Simulation summary

Q: What does r2SCAN give for copper tin sulfide (Cu3SnS4) [P-43m, no. 215] (remark: metallic, and in good metals electrons carry most of the heat)?
A: The bulk over shear modulus is 2.75, the longitudinal sound speed is 5.04 km/s, the transverse sound speed is 2.50 km/s, the mean sound speed is 2.80 km/s, the Debye temperature is 311 K and the minimum lattice thermal conductivity is 0.78 W/(m K).

Task: estimate the r2SCAN+SOC result for holes in silver tantalum fluoride (AgTaF6) [P-31c, no. 163] (remark: The holes are so heavy that they may hop rather than move in bands, which the calculation assumes).
Answer: Seebeck coefficient at 300 K (doping 1e+18 per cm³) 806 μV/K, Seebeck coefficient at 300 K (doping 1e+19 per cm³) 608 μV/K, Seebeck coefficient at 300 K (doping 1e+20 per cm³) 410 μV/K and Seebeck coefficient at 300 K (doping 1e+21 per cm³) 212 μV/K

Q: What does optB86b-vdW give for rock-salt YN [Fm-3m, no. 225]?
A: The calculated least direct gap is 0.56 eV.
Measurements on it find a smallest direct gap of 1.45 eV (powder, optical absorption edge).

Task: estimate the phonons at Γ and the response to a field (r2SCAN) result for perovskite LaWN3 (temperature: 600, bands: hse06, carriers: holes, doping: 19).
Answer: static permittivity, as AMSET was given it 73.5 and polar phonon's effective energy 67 meV

Q: What does r2SCAN+rVV10 give for silver gallium telluride (AgGaTe2) [I-42d, no. 122]?
A: The nearest neighbours (Ga–Te) is 2.63 Å and the nearest neighbours (Ag–Te) is 2.77 Å.

Task: estimate the r2SCAN result for the (1 1 0) facet of Ba-Sr-In compound Ba5Sr4In4 [I4/m, no. 87] (top layer Ba, then In).
Answer: work function 2.28 eV

Task: estimate the AM05 result for scandium yttrium aluminum nitride (Sc2YAlN4) [P3m1, no. 156].
Answer: calculated smallest direct gap 1.858 eV

Q: What does GW (G0W0 from r2SCAN) give for the neutral S self-interstitial in Ba3OS2 [P-3m1, no. 164] (24-atom cell)?
A: The calculated widest gap near the Fermi level is 3.395 eV and the calculated gap between filled and empty levels is 3.395 eV.

Task: estimate the r2SCAN result for Ni6SiB2 [Immm, no. 71].
Answer: mean Bader basin volume (Ni) 10.1 Å³, mean Bader basin volume (Si) 10.0 Å³ and mean Bader basin volume (B) 6.8 Å³

Q: What does r2SCAN give for the Fe-Sn compound FeSn4 [I4/mmm, no. 139]?
A: The resistivity times mean free path along worst axis is 23.3 ×10⁻¹⁶ Ω m² and the spin polarisation of current is 49 %.

Task: estimate the r2SCAN+rVV10 result for zinc-blende LiF(1 1 0) surface.
Answer: surface energy 0.68 J/m2
In experiments on LiF (phase not stated), the surface energy is 0.34 J/m² (78 K).

Q: What does r2SCAN+rVV10 give for thallium ruthenium bromide (Tl3RuBr7) [P1, no. 1]?
A: The sizes of spin moments (with spin-orbit coupling, Ru) is 1.26 μB.

Q: What does r2SCAN give for ordered Ga0.5Al0.5O [R-3m, no. 166]?
A: The lowest optical phonon at the zone centre (negative if imaginary) is 120.5 cm⁻¹.

Task: estimate the r2SCAN+rVV10 result for Fm-3m Au(110) on Ia-3 AgSbF6(110).
Answer: shortest distance across 2.48 Å and interface dipole -2.96 eV

Task: estimate the r2SCAN result for Sc2ZrPdCu2Al3 [Amm2].
Answer: shear modulus 52.9 GPa, Young's modulus 138 GPa, Poisson ratio 0.30, density 5.39 g/cm³, hydrostatic bulk modulus 117 GPa and universal anisotropy index 0.73

Task: estimate the r2SCAN result for Y2Al2Sn [Cmmm].
Answer: states at the Fermi level per eV per atom of its element (Y 4d) 0.39, states at the Fermi level per eV per atom of its element (Al 3p) 0.18, states at the Fermi level per eV per atom of its element (Sn 5s) 0.13 and states at the Fermi level per eV per atom of its element (Sn 5p) 0.21

Q: What does r2SCAN+U give for BiCoO(AsO4) [P-1, no. 2]?
A: The bulk modulus is 69 GPa.

Q: What does r2SCAN give for the Sc-Zr-Ti compound ScZr4Ti [C2/c, no. 15]?
A: The field gradient Vzz (Sc) is -2.54 ×10²¹ V/m², the field gradient's asymmetry (Sc) is 0.46, the quadrupole coupling size (Sc) is 13.5 MHz, the highest NQR line (Sc) is 2.84 MHz, the field gradient Vzz (Ti) is 4.38 ×10²¹ V/m² and the field gradient's asymmetry (Ti) is 0.21.

Q: What does r2SCAN give for the Mo-Cr-W compound MoCrW [P-4m2, no. 115] (on the lattice of TaCrW)?
A: The mean distance to the nearest neighbour is 2.567 Å and the mean distance from the Mo site to its 16 nearest neighbours is 3.017 Å.

Q: What does derived from diffusion Monte Carlo on cohesion (with LDA's fixed nodes) and from the RPA on formation and cohesion (on r2SCAN's orbitals) give for Te2O5 [P21, no. 4]?
A: The shortfall of the RPA's cohesive energy is -0.07 eV per atom.

Task: estimate the r2SCAN result for CrPd9Ga2 [P4/mmm].
Answer: mean Bader basin volume (Cr) 10.6 Å³, mean Bader basin volume (Pd) 15.7 Å³ and mean Bader basin volume (Ga) 12.0 Å³

Task: estimate the r2SCAN result for K2NpSbO6 [Fm-3m].
Answer: sizes of spin moments (with spin-orbit coupling, Np) 1.65 μB and net spin moment (with spin-orbit coupling) 1.85 μB per formula unit

Q: What does PBEsol give for CaBi2O4 [Fdd2]?
A: The bulk modulus is 92 GPa.

Q: What does r2SCAN give for the Ti-Zn compound TiZn16 [Cmcm, no. 63]?
A: The colour CIELAB (L*) is 86, the colour CIELAB (a*) is 1, the colour CIELAB (b*) is -2 and the colour CIELAB (C*) is 2.